{"formula": "cristobalite-type boron orthophosphate (BPO4)", "sg": "I-4, No. 82", "xc": "r²SCAN", "lowest optical phonon at the zone centre (negative if imaginary) [cm⁻¹]": 237.2, "mean linear thermal expansion coefficient at 300 K [10⁻⁶/K]": 6.638, "thermal expansion coefficient across the c axis at 300 K [10⁻⁶/K]": 11.14, "mean Grüneisen parameter at 300 K": 0.580, "heat capacity at constant pressure at 300 K [J/(mol K)]": 77.64, "entropy at 298.15 K [J/(mol K)]": 61.02, "measured": "linear thermal expansion coefficient 9 10⁻⁶/K (298 to 1273 K), linear thermal expansion coefficient 12.9 10⁻⁶/K (powder, in the basal plane, 298 to 1173 K, high-temperature X-ray diffraction)"}
{"formula": "TiNb5Pt2", "sg": "P-4m2", "xc": "r²SCAN", "energy above hull [meV/atom]": 0.0, "cohesive energy [eV/atom]": 6.55, "states at Fermi level [per eV per atom]": 0.81, "unenhanced Sommerfeld coefficient [mJ/(mol K²)]": 15.28, "density [g/cm³]": 10.99, "formation energy with spin-orbit coupling [eV/atom]": -0.532}
{"formula": "Co3CuNi", "sg": "Cm", "xc": "PBEsol+DMFT", "electronic heat capacity coefficient γ [mJ/(mol K²)]": 111.45}
{"formula": "Ac2(CN2)S2", "sg": "C2/m", "xc": "r²SCAN", "vibrational entropy (50 K) [J/(mol K)]": 23.1, "vibrational entropy (100 K) [J/(mol K)]": 65.8, "vibrational entropy (200 K) [J/(mol K)]": 140.0, "vibrational entropy (298 K) [J/(mol K)]": 193.2, "vibrational entropy (600 K) [J/(mol K)]": 297.5, "vibrational entropy (1000 K) [J/(mol K)]": 380.8}
{"formula": "monoclinic Sc6AgIn3", "sg": "P2_1/m, No. 11", "xc": "r²SCAN", "energy above hull [meV/atom]": 66, "cohesive energy [eV/atom]": 3.81, "states at Fermi level [per eV per atom]": 0.61, "unenhanced Sommerfeld coefficient [mJ/(mol K²)]": 14.3, "density [g/cm³]": 5.36}
{"formula": "C36 ScFe2", "sg": "P6_3/mmc, No. 194", "xc": "r²SCAN", "isochoric heat capacity (50 K) [J/(mol K)]": 10.2, "isochoric heat capacity (100 K) [J/(mol K)]": 38.4, "isochoric heat capacity (200 K) [J/(mol K)]": 62.4, "isochoric heat capacity (298 K) [J/(mol K)]": 68.7, "isochoric heat capacity (600 K) [J/(mol K)]": 73.2, "isochoric heat capacity (1000 K) [J/(mol K)]": 74.4}
{"formula": "monoclinic Sr4CaYCu4Co2O14", "sg": "C2/m, No. 12", "xc": "r2SCAN+U", "energy above hull [meV/atom]": 17, "states at Fermi level [per eV per atom]": 0.18, "unenhanced Sommerfeld coefficient [mJ/(mol K²)]": 10.9, "density [g/cm³]": 5.38}
{"formula": "MoZrCrRu", "sg": "P4mm", "xc": "PBEsol+DMFT", "electronic heat capacity coefficient γ [mJ/(mol K²)]": 4.832}
{"formula": "monoclinic KNaSi2O5", "sg": "P2_1/c, No. 14", "xc": "r²SCAN", "isochoric heat capacity (50 K) [J/(mol K)]": 29.7, "isochoric heat capacity (100 K) [J/(mol K)]": 72.0, "isochoric heat capacity (200 K) [J/(mol K)]": 124.2, "isochoric heat capacity (298 K) [J/(mol K)]": 154.8, "isochoric heat capacity (600 K) [J/(mol K)]": 197.1, "isochoric heat capacity (1000 K) [J/(mol K)]": 213.3}
{"formula": "cubic YbPb3", "sg": "Pm-3m, No. 221", "xc": "r²SCAN", "energy above hull [meV/atom]": 0.0, "cohesive energy [eV/atom]": 3.03, "states at Fermi level [per eV per atom]": 0.27, "unenhanced Sommerfeld coefficient [mJ/(mol K²)]": 2.56, "density [g/cm³]": 11.45, "formation energy with spin-orbit coupling [eV/atom]": -0.417, "measured": "formation enthalpy -35.37 kcal/mol (AuCu3 type, 298 K, DTA)"}
{"formula": "Mg2Sc2Ti", "sg": "I4/mmm", "case": "+1.5% shear strain between [001] and [110]", "xc": "PBEsol+DMFT", "electronic heat capacity coefficient γ [mJ/(mol K²)]": 11.055}
{"formula": "Rh3Si", "sg": "Pnma", "xc": "r²SCAN", "energy above hull [meV/atom]": 33, "cohesive energy [eV/atom]": 5.78, "states at Fermi level [per eV per atom]": 0.53, "unenhanced Sommerfeld coefficient [mJ/(mol K²)]": 4.96, "density [g/cm³]": 10.48}
{"formula": "cubic Sr3Nb4O12", "sg": "Im-3, No. 204", "xc": "r²SCAN", "energy above hull [meV/atom]": 2, "cohesive energy [eV/atom]": 6.56, "states at Fermi level [per eV per atom]": 0.20, "unenhanced Sommerfeld coefficient [mJ/(mol K²)]": 8.7, "density [g/cm³]": 5.37}
{"formula": "LiAl2(OH)6Cl", "sg": "P63/mcm", "xc": "r2SCAN+rVV10", "vibrational entropy (50 K) [J/(mol K)]": 11, "vibrational entropy (100 K) [J/(mol K)]": 40, "vibrational entropy (200 K) [J/(mol K)]": 114, "vibrational entropy (298 K) [J/(mol K)]": 189, "vibrational entropy (600 K) [J/(mol K)]": 376, "vibrational entropy (1000 K) [J/(mol K)]": 541}
{"formula": "orthorhombic TiZn5", "sg": "Cmmm, No. 65", "case": "in the unit cell of HfZn5", "xc": "PBEsol+DMFT", "electronic heat capacity coefficient γ [mJ/(mol K²)]": 8.628}
{"formula": "cubic LaPd3B", "sg": "Pm-3m, No. 221", "xc": "PBEsol+DMFT", "electronic heat capacity coefficient γ [mJ/(mol K²)]": 8.655}
{"formula": "Er6Zn23Ge", "sg": "Fm-3m", "xc": "r²SCAN", "energy above hull [meV/atom]": 3, "states at Fermi level [per eV per atom]": 0.35, "unenhanced Sommerfeld coefficient [mJ/(mol K²)]": 24.6, "density [g/cm³]": 8.55}
{"formula": "cubic Zr3Zn3C", "sg": "Fd-3m, No. 227", "xc": "r²SCAN", "vibrational entropy (50 K) [J/(mol K)]": 14.7, "vibrational entropy (100 K) [J/(mol K)]": 63.0, "vibrational entropy (200 K) [J/(mol K)]": 149.1, "vibrational entropy (298 K) [J/(mol K)]": 209.3, "vibrational entropy (600 K) [J/(mol K)]": 324.8, "vibrational entropy (1000 K) [J/(mol K)]": 412.3}
{"formula": "W–Mo metallic glass (76 at.% W and 24 at.% Mo)", "xc": "r²SCAN", "remark": "a learned potential made the glass; some cells are partly ordered", "vibrational entropy at 300 K [k_B per atom]": 4.44, "zero-point energy [meV/atom]": 26.8}
{"formula": "HfTiVTe6", "sg": "P3m1", "case": "-1.6% biaxial strain in the (0001) plane", "xc": "PBEsol+DMFT", "electronic heat capacity coefficient γ [mJ/(mol K²)]": 25.218}
{"formula": "orthorhombic MgCrVS4", "sg": "Imma, No. 74", "xc": "r²SCAN", "vibrational entropy (50 K) [J/(mol K)]": 11.2, "vibrational entropy (100 K) [J/(mol K)]": 43.4, "vibrational entropy (200 K) [J/(mol K)]": 116.2, "vibrational entropy (298 K) [J/(mol K)]": 174.3, "vibrational entropy (600 K) [J/(mol K)]": 288.4, "vibrational entropy (1000 K) [J/(mol K)]": 375.9}
{"formula": "BaCu2Au9", "sg": "I41/amd", "xc": "r²SCAN", "energy above hull [meV/atom]": 15, "cohesive energy [eV/atom]": 3.64, "states at Fermi level [per eV per atom]": 0.28, "unenhanced Sommerfeld coefficient [mJ/(mol K²)]": 8.0, "density [g/cm³]": 14.91, "formation energy with spin-orbit coupling [eV/atom]": -0.253}
{"formula": "tetragonal NbFe4Ni15", "sg": "P4/mmm, No. 123", "xc": "r²SCAN", "energy above hull [meV/atom]": 19, "cohesive energy [eV/atom]": 4.89, "states at Fermi level [per eV per atom]": 0.57, "unenhanced Sommerfeld coefficient [mJ/(mol K²)]": 26.8, "density [g/cm³]": 8.95}
{"formula": "orthorhombic La3SnS2", "sg": "Immm, No. 71", "xc": "r2SCAN+rVV10", "energy above hull [meV/atom]": 46, "cohesive energy [eV/atom]": 5.63, "states at Fermi level [per eV per atom]": 0.38, "unenhanced Sommerfeld coefficient [mJ/(mol K²)]": 5.34, "density [g/cm³]": 5.78, "formation energy with spin-orbit coupling [eV/atom]": -1.915}